{"compound": "MnNbO4", "space_group": "P2/c", "method": "r²SCAN+U", "gap slope with pressure [meV/GPa]": -10.3, "calculated gap slope with log volume [eV]": 1.89, "calculated least direct gap slope with log volume [eV]": 1.89, "log moment slope with log volume": 0.31, "hydrostatic bulk modulus [GPa]": 184}
{"compound": "C16H8O10V2", "space_group": "I4122", "method": "r²SCAN + SOC", "orbital moments (spins along c, V) [μB]": -0.033, "orbital moments (spins along a, V) [μB]": -0.027}
{"compound": "Mn2P", "space_group": "P6_3/mmc", "method": "vdW-DF-C09", "remark": "doubtful: it relaxed to a cell whose proportions differ from the given one's by over 8%", "volume [Å³ per atom]": 11.1, "expt.": "Mn2P (P-62m): volume 12.26 Å³/atom (diffraction)"}
{"compound": "Co2B2O5", "space_group": "P-1", "system": "Cr substituting for Co (site 2 of 2), 1 in 8", "method": "HSE12", "calculated widest gap near the Fermi level [eV]": 1.978, "calculated gap between filled and empty levels [eV]": 1.978, "net spin moment of the cell [μB]": 23, "largest spin moment on one atom [μB]": 2.717}
{"compound": "Fe2RhAu", "space_group": "Pmmm", "method": "r2SCAN", "site moments (Fe) [μB]": 3.23, "site moments (Rh) [μB]": 0.83, "site moments (Au) [μB]": 0.08}
{"compound": "Sr2Pt3Zn4In", "space_group": "P-4m2", "method": "r2SCAN", "permittivity at 633 nm (ε1)": -9.2, "permittivity at 633 nm (ε2)": 18}
{"compound": "MgBe2Zn2S5", "space_group": "R3m", "method": "PBEsol", "lowest optical phonon at the zone centre (negative if imaginary) [cm⁻¹]": 45.80, "mean electronic relative permittivity": 5.388, "mean lattice thermal conductivity at 300 K [W/(m K)]": 15.72, "lattice thermal conductivity across the c axis at 300 K [W/(m K)]": 20.04, "mean lattice thermal conductivity at 300 K with a single isotope of each element [W/(m K)]": 16.46, "long-wavelength refractive index (mean over directions)": 2.321}
{"compound": "Mg5NpN5", "space_group": "C2/m", "method": "r2SCAN", "volume [Å³ per atom]": 12.1}
{"compound": "K8Na2In2OS7", "space_group": "P1", "method": "r²SCAN+rVV10", "volume [Å³ per atom]": 27.3}
{"compound": "Y2WO6", "space_group": "P2/c", "system": "(001) surface, ending in half a plane of Y over 2 O, from the bulk band edges", "method": "r2SCAN", "surface ionization energy [eV]": 6.38}
{"compound": "Na2UF6", "space_group": "P-3", "method": "r²SCAN+U", "elastic constant (C15) [GPa]": -1.8}
{"compound": "Cs2VOF5", "space_group": "I4mm", "method": "PBEsol", "lowest optical phonon at the zone centre (negative if imaginary) [cm⁻¹]": 53.16, "mean electronic relative permittivity": 2.390, "long-wavelength refractive index (mean over directions)": 1.546, "birefringence (extraordinary less ordinary index)": 0.032}
{"compound": "hcp Os", "system": "(0001) facet, terminated by Os over Os", "method": "r2SCAN", "surface energy [J/m²]": 3.22}
{"compound": "ordered In0.5Al0.5P0.5As0.5", "space_group": "Pmm2", "method": "r²SCANh", "calculated band gap [eV]": 1.95}
{"compound": "Zn2Al2S5", "space_group": "P21", "system": "holes", "method": "HSE06 + SOC", "Seebeck coefficient at 600 K (doping 1e+18 per cm³) [μV/K]": 692, "Seebeck coefficient at 600 K (doping 1e+19 per cm³) [μV/K]": 494, "Seebeck coefficient at 600 K (doping 1e+20 per cm³) [μV/K]": 300, "Seebeck coefficient at 600 K (doping 1e+21 per cm³) [μV/K]": 135}
{"compound": "MgPt4CuGa2", "space_group": "R-3m", "method": "r2SCAN", "permittivity at 633 nm (ε1)": -3.9, "permittivity at 633 nm (ε2)": 9.3}
{"compound": "Tl2GeSe3", "space_group": "P-1", "system": "H interstitial defect (H(i))", "method": "HSE06", "transition level above valence band (+1/-1) [eV]": 0.99, "transition level below conduction band (+1/-1) [eV]": 0.61}
{"compound": "CaB2SiO6", "space_group": "R-3", "system": "S substituting for O, 16.7% S", "method": "r2SCAN", "calculated widest gap near the Fermi level [eV]": 4.407, "calculated gap between filled and empty levels [eV]": 4.407}
{"compound": "AgInTeSe", "space_group": "Cc", "system": "(010) facet, terminated by Ag over InTeSe", "method": "r²SCAN+rVV10", "calculated gap at face [eV]": 0.44}
{"compound": "Cu5Cr2O10", "space_group": "P-1", "method": "r²SCAN+U", "bulk over shear modulus": 2.28, "longitudinal sound speed [km/s]": 4.79, "transverse sound speed [km/s]": 2.52, "mean sound speed [km/s]": 2.82, "Debye temperature [K]": 367, "minimum lattice thermal conductivity [W/(m K)]": 1.0}
{"compound": "Pr2H4S", "space_group": "R-3m", "method": "r²SCAN shifted to the HSE06 gap", "remark": "4f levels left out", "calculated onset above band gap [eV]": 0.14, "onset of direct absorption at 10 per μm [eV]": 3.13, "direct absorption at 589 nm [per μm]": 0.00, "efficiency of an ideal solar cell 0.5 μm thick by direct absorption [%]": 16.8}
{"compound": "Ca3Mg11", "space_group": "Immm", "method": "r2SCAN", "interband ε2 (0.5 eV)": 119, "interband ε2 (0.75 eV)": 75, "interband ε2 (1 eV)": 42, "interband ε2 (1.25 eV)": 25, "interband ε2 (1.5 eV)": 17, "interband ε2 (2 eV)": 10}
{"compound": "cubic Y2O3", "space_group": "Ia-3", "system": "Li on Y's site, site 8a at 0 0 0", "method": "r²SCAN with HSE06 band edges", "zero phonon line (electron capture at charge -1) [eV]": 4.04, "relaxation energy (electron capture at charge -1) [eV]": 1.18, "mean phonon energy (electron capture at charge -1) [meV]": 50, "lower bound on the Huang Rhys factor (electron capture at charge -1)": 23.7, "classical barrier to nonradiative capture (electron capture at charge -1) [eV]": 1.73, "emission peak if radiative (electron capture at charge -1) [eV]": 2.86}
{"compound": "Mn4Co8Ga3Ge", "space_group": "R-3m", "method": "r2SCAN", "mean Bader charge (Mn) [e]": 0.55, "mean Bader charge (Co) [e]": -0.35, "mean Bader charge (Ga) [e]": 0.21, "mean Bader charge (Ge) [e]": -0.06}
{"compound": "Y4AgBiS8", "space_group": "R3m", "method": "r²SCAN+rVV10", "field gradient Vzz (Ag) [×10²¹ V/m²]": -1.06, "field gradient's asymmetry (Ag)": 0.00, "field gradient Vzz (Bi) [×10²¹ V/m²]": -1.40, "field gradient's asymmetry (Bi)": 0.00, "quadrupole coupling size (Bi) [MHz]": 14.2, "highest NQR line (Bi) [MHz]": 2.37}
{"compound": "RbC4N5", "space_group": "P2_1/c", "method": "r2SCAN", "elastic constant (C11) [GPa]": 25.9, "elastic constant (C12) [GPa]": 7.5, "elastic constant (C13) [GPa]": 12.3, "elastic constant (C22) [GPa]": 46.2, "elastic constant (C23) [GPa]": 7.5, "elastic constant (C33) [GPa]": 13.6}
{"compound": "amorphous Al54Y24Si22 oxide", "method": "r²SCAN+rVV10", "remark": "a learned potential made the glass", "Cahill-Pohl minimum thermal conductivity at 300 K [W/(m K)]": 1.2, "Cahill-Pohl minimum thermal conductivity at high temperature [W/(m K)]": 1.4, "longitudinal speed of sound [km/s]": 6.56, "transverse speed of sound [km/s]": 3.58}
{"compound": "HgVO3", "space_group": "P-1", "system": "free-standing 2D crystal, 1-layer-thick film", "method": "rVV10", "cleavage energy [J/m²]": 0.82}
{"compound": "Zr2CoCuGe2", "space_group": "P3m1", "method": "r2SCAN", "electrons per atom (filled shells, Ge 4s)": 1.4, "band centre from the Fermi level (filled shells, Ge 4s) [eV]": -9.84, "electrons per atom (filled shells, Ge 4p)": 3.2, "band centre from the Fermi level (filled shells, Ge 4p) [eV]": -3.76}
{"compound": "V2AlO6", "space_group": "C2/m", "system": "on the lattice of V2InO6", "method": "optB88-vdW", "net magnetic moment [μB per atom]": 0.11}
{"compound": "ordered GeSe0.5S0.5", "space_group": "P2_1/m", "method": "HSE06", "calculated layer band gap [eV]": 2.21}
{"compound": "Ti2TaCo3", "space_group": "Imma", "method": "r2SCAN", "states at the Fermi level per eV per atom of its element (Ti 3d)": 0.74, "states at the Fermi level per eV per atom of its element (Ta 5d)": 0.91, "states at the Fermi level per eV per atom of its element (Co 3d)": 0.23}